crystal	space group	system	theory	remark	volume [Å³/atom]	lab value
Cs3Cu2Cl3IBr	I-4m2, no. 119	-	DFT (PBEsol)	-	33	-
WNi2Si3	Pmc21, no. 26	ε_biax = -0.75% in the (100) plane	PET-OMAD-S (machine-learned potential)	-	13	-
SnGeO3	P21/c, no. 14	-	r2SCAN+rVV10	-	18	-
InAlSe2	I-42d	-	hybrid DFT (HSE06)	-	28	-
Ca2AgZn4Si3	P-4m2, no. 115	-	DFT (r2SCAN)	-	18	-
SNF	P-421c, no. 114	external pressure of 4 GPa	HSE06+D3(BJ)	-	12	-
Cs6MgGe6Si2	Fmm2, no. 42	-	hybrid DFT (HSE06)	-	38	-
Zr3Ta2O11	C2, no. 5	-	DFT (r2SCAN)	-	14	-
Sc5Co2	C2/c, no. 15	-	DFT (r2SCAN)	-	20	-
MnAl3	Cmcm, no. 63	-	DFT (r2SCAN)	-	15	-
Ru5Ni	P-6m2, no. 187	external pressure of 10 GPa	DFT (PBEsol)	-	13	-
zirconium triselenide	Cmcm, no. 63	external pressure of 1 GPa	rev-vdW-DF2	-	23	ZrSe3 (P21/m) at ambient pressure: volume 23.89 Å³/atom (diffraction)
CuAs2O6	C2/m, no. 12	-	r2SCAN+U+rVV10	-	10	-
PaNiAg4	P4/nmm	-	DFT (r2SCAN)	-	18	-
Cs4In4As3P	P1, no. 1	-	DFT (PBEsol)	-	34	-
ZrPdZnAl	F-43m, no. 216	-	DFT (r2SCAN)	-	16	-
GdPd2Si2	I4/mmm, no. 139	under uniaxial strain of -4.5% in the [001] direction	DFT (PBEsol)	-	17	-
KLi2P	Fm-3m	-	MN15	-	18	-
Ta3Nb2Fe2	I4/mmm, no. 139	-	DFT (r2SCAN)	-	16	-
AgGe15Te8Se8	P1, no. 1	-	DFT (r2SCAN)	-	26	-
rubidium iodate	Pmn21, no. 31	-	PBEsol+D3(BJ)	-	17	RbIO3 (Pm-3m): volume 18.47 Å³/atom (diffraction)
HgSnBi2	P4/mmm, no. 123	-	PET-OMat-S (machine-learned potential)	-	30	-
NbCrB2	Pm, no. 6	-	DFT (r2SCAN)	-	10	-
HgAsOSe	C2, no. 5	-	DFT (r2SCAN)	doubtful: it relaxed to a cell whose proportions differ from the given one's by over 8%	23	-
SrLa	P-6m2, no. 187	-	DFT (PBEsol)	-	41	-
In2GaAlP4	I-4, no. 82	-	r2SCAN+rVV10	-	23	-
Li15FeO7N	Cm	-	DFT (r2SCAN)	-	8	-
hafnium triselenide	P21/m, no. 11	under uniaxial strain of +1.5% in the [010] direction	r2SCAN+D3(BJ)	-	24	-
half-Heusler MnIrSn	-	-	rVV10	-	20	volume 19.69 Å³/atom (diffraction)
TiS1.486Se0.514	P-3m1, no. 164	random solid solution	r2SCAN+rVV10	-	20	-
NiFeInO4	Pc	-	r2SCAN+U	-	12	-
Ac3Ta2N5S2	I4/mmm, no. 139	-	DFT (r2SCAN)	-	17	-